First-principles data

At the DFT (r2SCAN) level, Sn$_{3}$Au$_{8}$Sr$_{2}$Ba (Pnnm) shows a bulk elastic modulus of 72 GPa.

According to PBEsol+DMFT, Sc3Ni2Ag (P4/mmm) (-1.2% biaxial strain in the (100) plane) has a largest paramagnetic-state d-shell local moment at long times of 0.062 μ_B, a maximum equal-time d-shell moment of 1.013 μ_B and a quasiparticle mass enhancement 1/Z of 1.101.

According to r2SCAN with HSE06 band edges, interstitial H in HfK$_{2}$H$_{6}$ (P$\bar{6}$2m) (in equilibrium with the phases into which the crystal would decompose) has a formation energy (E$_{F}$ = E$_{g}$/2) of 1.46 eV.

According to r2SCAN+rVV10, Pnma BaCeO$_{3}$ (010)/P$\bar{4}$m2 InGaSb$_{2}$ (001) [zincblende (100)] has an ideal work of separation of 1.01 J/m2, a shortest interatomic distance across the interface of 1.86 angstrom and an interface dipole of -2.66 eV.

According to DFT (r2SCAN), Sn$_{4}$Ag$_{4}$Sc$_{3}$ (Immm) has a ΔE$_{f}$ of -0.33 eV/atom.

According to DFT (r2SCAN), Pd5SbSe (P4/mmm) has a NN Pd–Se separation of 2.58 angstrom, a shortest Pd–Pd distance of 2.81 angstrom and a NN Pd–Sb separation of 2.81 angstrom.

At the DFT (r2SCAN) level, GaScBa$_{2}$O$_{5}$ (Imma) (at 600 K) shows a frequency at 50% cumulative lattice thermal conductivity of 58 cm⁻¹ and a frequency at 90% cumulative lattice thermal conductivity of 360 cm⁻¹.

At the N12 level, zinc-blende aluminum nitride shows a static dielectric constant κ of 8.6. Experimentally, AlN (F-43m) has a static permittivity of 8.07 (film, from the ellipsometric dielectric function).

According to N12, W$_{3}$Ti$_{5}$C$_{2}$N$_{2}$ (C2) has a N(E) within ~0.4 eV of E$_{F}$ of 0.627 states/eV per atom.

At the DFT (r2SCAN) level, Be$_{3}$Ni$_{2}$Lu (P6/mmm) shows a 400–700 nm absorption cross section per volume of a sphere in water in the small-particle limit of 22 μm²/μm³ and a 700–1350 nm absorption cross section per volume of a sphere in water in the small-particle limit of 4.5 μm²/μm³.

At the r2SCAN + spin-orbit coupling level, C5H14AsF3O2P2 (P-1) shows a spin-orbit-induced spin splitting in the valence band of 0.00 meV, a valence-band spin-splitting constant of 0.00 eV Å, a SOC-induced conduction-band spin splitting of 0.00 meV and a spin-splitting parameter α of the conduction band of 0.00 eV Å.

According to DFT-PBEsol, GaCuLa$_{4}$As$_{2}$F$_{2}$ (P6$_{3}$/mmc) has a mass per unit volume of 6.38 g/cm^3, a decomposition energy ΔE$_{d}$ (compound minus competing phases) of 26 meV atom⁻¹ and an electronic DOS g(E$_{F}$) of 0.49 per eV per atom.